First-principles data

We ran DFT-r2SCAN on LiMgHgBi in F-43m, cubic and found that its computed band gap is 0.22 eV.
We ran DFT-r2SCAN on Fe6Ge2C in P4/mmm, tetragonal and found that its computed band gap is 0.00 eV.
When chalcopyrite-type LiPN2 is calculated with DFT-HSE06, the computed band gap is 5.13 eV.
When RuPt4NiSi4 in Amm2, orthorhombic (+1% uniaxial strain along [100], other dimensions held) is calculated with DFT-r2SCAN, the computed band gap is 0.00 eV.
We ran DFT-HSE06 on C17H11NO4 in P-1, triclinic and found that its computed band gap is 3.98 eV.
We ran PBEsol+DMFT on FeCo2Ge in P4/mmm (+1.6% biaxial strain in the (001) plane, other dimensions held) and found that its computed band gap is 0.00 eV.
We ran r2SCAN+U on AcMnAsO6 in P312 and found that its computed band gap is 3.02 eV.
We ran DFT-HSE06 on cooperite (PtS) and found that its computed band gap is 1.66 eV. When it is measured, the optical gap is 0.8 eV (tetragonal, B17, polycrystal).
We ran DFT-HSE06 on MgFeRhO4 in P4122, tetragonal and found that its computed band gap is 2.75 eV.
When a (100)-oriented surface of YInSe3 in P21/m, monoclinic (13.9 Å film) is calculated with HLE16, the computed band gap is 1.93 eV.
We ran DFT-HSE06 on SbIn3Se6 in P21/m, monoclinic and found that its computed band gap is 1.71 eV.
We ran DFT-r2SCAN on Cs3Ba2PuO6 in C2/m, monoclinic and found that its computed band gap is 1.36 eV.
We ran DFT-r2SCAN on KMgAs in P4/nmm, tetragonal and found that its computed band gap is 1.78 eV.
We ran DFT-HSE06 on alpha-Cs3Sb2Cl9 in P321 and found that its computed band gap is 3.05 eV. In experiments on it, the optical gap is 2.86 eV (single crystal, 295 K, UV-vis absorption edge).
When V3Mo3Al2C4 in P-3m1, trigonal (on the lattice of Ta3Mo3Al2C4) is calculated with DFT-HSE06, the computed band gap is 0.00 eV.
We ran DFT-HSE06 on Cs5AsSe4F2 in Amm2, orthorhombic and found that its computed band gap is 2.32 eV.
We ran DFT-HSE06 on CdIn2SiO6 in R3, rhombohedral (+3% uniaxial strain along [0001]) and found that its computed band gap is 2.85 eV.
When Cs2RbIrH6 in Fm-3m, cubic is calculated with DFT (LDA), the computed band gap is 2.81 eV.
When Cu5Al4 in I4/mmm, tetragonal is calculated with DFT-r2SCAN, the computed band gap is 0.00 eV.
We ran r2SCAN+U on CaCrF5 in P21/c, monoclinic and found that its computed band gap is 3.01 eV.
When CoIrGe2Si2 in R-3m is calculated with r2SCAN+rVV10, the computed band gap is 0.00 eV.
We ran DFT-HSE06 on HfPtTi2S8 in P3m1, trigonal and found that its computed band gap is 0.91 eV.
We ran G0W0 with spin-orbit coupling on CaGa2P2 in P63/mmc and found that its computed band gap is 1.01 eV.
We ran B1WC on In2Ti2O7 in C2/m, monoclinic (-1% biaxial strain in the (001) plane) and found that its computed band gap is 4.71 eV.